Simulation summary

Formula	Symmetry	Case	expt.	Functional	Remark	Result
Cs2AuCdI	#129	6 GPa	-	PET-OMat-S (machine-learned potential)	without LO-TO splitting	highest optical phonon frequency at Γ 125 cm-1
C13H6Cl2N3O2	#14	under biaxial strain of -4.5% in the (001) plane	C13H6Cl2N3O2 (P21/c): a = 7.134 Å (single crystal, 293 K, single-crystal X-ray diffraction, on the paper's own axes)	HSE06+D3	-	cell parameter a 6.759 angstrom; unit cell dimension b 15.12 angstrom; length of lattice vector c 12.70 angstrom; crystallographic density Dx 1.704 g/cm^3; ⟨dNN⟩ 1.206 angstrom; shortest N nearest-neighbour distance 1.038 angstrom